Simulation summary

We ran r²SCAN + SOC on free holes in K3SbSe4 [R3c] and found that its highest power factor normalised by the relaxation time at 300 K is 8.4 ×10¹⁰ W/(m K² s), its highest power factor normalised by the relaxation time at 600 K is 18 ×10¹⁰ W/(m K² s) and its highest power factor normalised by the relaxation time at 900 K is 21 ×10¹⁰ W/(m K² s).
We ran r²SCAN + SOC on 3R-CrAgO2 and found that its Cr orbital moment for magnetization along the c axis is -0.024 μB and its chromium orbital moment m_orb for S ∥ a is -0.025 μB.
We ran r²SCAN+rVV10 on C12H12ErNaO12 [C2221] and found that its EFG V_zz (Na) is -0.64 ×10²¹ V/m², its asymmetry parameter of the electric field gradient at Na is 0.24, its Na NQCC (absolute value) is 1.62 MHz and its highest-frequency Na NQR line is 0.817 MHz.
Measurements on KBaB5O9 (P21/c) find a volume of 12.29 Å³/atom (296 K, diffraction). We ran B3LYP on KBaB5O9 [P21/c] and found that its V/N is 13.0 A^3/atom.
We ran HSE06 on the (2 0 -1) Y4N2Te2Se surface [C2/m] (top layer half a layer of Se, then YTe, from the bulk band edges) and found that its VBM depth below vacuum is 4.97 eV.
We ran HSE06 on intermetallic TaRh3 [R-3m] and found that its computed band gap is 0.00 eV.
When Ti2MnPt [P4/mmm] is calculated with r2SCAN, the superconducting pairing gap is 0.17 meV, the relative spread of the superconducting gap is 66 %, the superconducting London penetration depth is 51 nm, the coherence length is 370 nm, the renormalized Sommerfeld coefficient γ_0(1 + λ_ep) is 9.1 mJ/(K² mol of formula units) and the N_↑(E_F) + N_↓(E_F) is 0.64 per eV per atom.
We ran r2SCAN on intermetallic Y5Cu4Al [P4/mmm] and found that its B_0 is 72 GPa.
We ran r²SCAN+D3(BJ) on In2S2Se [I4_1md] (remark: doubtful) and found that its direction-averaged hole mass m_h (harmonic mean) is 0.797 m0.
When Zr3CNS [P-3m1] is calculated with r2SCAN, the per-atom electron population of the occupied Zr(4d) states is 2.7, the occupied Zr 4d band center relative to the Fermi level is -3.62 eV, the per-atom electron population of the occupied C(2p) states is 3.3, the occupied C 2p band center relative to the Fermi level is -3.45 eV, the per-atom electron population of the occupied N(2p) states is 4.1 and the occupied N 2p band center relative to the Fermi level is -5.16 eV.
When intermetallic Hf4Co2Ga5 [P2/m] is calculated with r2SCAN, the computed band gap with SOC is 0.00 eV.
When the (10-10) Nd2TeS2 surface [P-3m1] (top layer half a layer of Te, then NdS, from the bulk band edges) is calculated with HSE06 (remark: 4f levels left out), the VBM depth below vacuum is 5.86 eV.
When Ba2LaInTe5 [Cmc21] is calculated with r²SCAN+rVV10, the B_0 is 32 GPa.
When BAlPSb [R3m] is calculated with r2SCAN (remark: without LO-TO splitting), the maximum zone-center phonon frequency (no LO-TO splitting) is 669 cm⁻¹.
We ran r²SCAN+rVV10 on P63/mmc Ru(10-10) on R-3m CuCrO2(11-20) (remark: this method failed a lab check: work of separation) and found that its W_sep is 2.62 J m-2.
When lanthanum magnesium zirconium oxide (La2MgZrO) [P4/mmm] is calculated with r2SCAN, the minimum Zr–O interatomic distance is 2.15 Å, the minimum La–O interatomic distance is 2.67 Å and the minimum La–Mg interatomic distance is 3.42 Å.
We ran r2SCAN on Sc3SeS3 [I4_132] (remark: metallic, and in good metals electrons carry most of the heat) and found that its Pugh's ratio B/G is 1.57, its longitudinal sound velocity is 6.08 km/s, its speed of sound (transverse waves) is 3.57 km/s, its average sound velocity is 3.96 km/s, its θ_D is 426 K and its minimum lattice contribution to the thermal conductivity is 0.96 W/mK.
When Sc3NiSn2 [Pnma] is calculated with r2SCAN, the magnetic moment is 0.11 Bohr magnetons per atom.
We ran r²SCAN+rVV10 on indium tin bromide (In6SnBr8) [R-3] and found that its per-atom electron population of the occupied Br(4p) states is 5.3 and its normalized first moment of the occupied Br 4p projected density of states about the VBM is -2.60 eV.
When PdTeO3 [P2_1/m] is calculated with rVV10, the B_0 is 44 GPa.
When intermetallic VW2Ru9 [P4/mmm] is calculated with r2SCAN, the EFG V_zz (V) is 0.28 ×10²¹ V/m², the asymmetry parameter of the electric field gradient at V is 0.00, the V NQCC (absolute value) is 0.348 MHz, the highest-frequency V NQR line is 0.075 MHz, the EFG V_zz (W) is -0.88 ×10²¹ V/m² and the asymmetry parameter of the electric field gradient at W is 0.00.
When Ti3SeCl7 [P3] is calculated with r²SCAN+U+rVV10, the E_above_hull is 10 meV atom⁻¹ and the crystallographic density D_x is 3.00 g/cm³.
When manganese nickel germanide (Mn3Ni12Ge) [P4/mmm] is calculated with r²SCAN + SOC, the magnetization due to electron spin is 1.14 T.
In the lab, KCrF4 (α, Pnma) shows a Néel temperature of 4 K (upper of two successive transitions) and a Curie-Weiss temperature of -75 K (polycrystal, Curie-Weiss fit above 250 K, magnetic susceptibility). We ran r²SCAN+U on potassium chromium fluoride (KCrF4) [Cmcm] and found that its antiferromagnetic ordering temperature is 32 K, its mean-field transition temperature T_MF is 82 K, its Weiss constant θ is -82 K, its magnon energy bandwidth is 14 meV and its spin-wave velocity v_sw (maximum) is 7.0 km/s.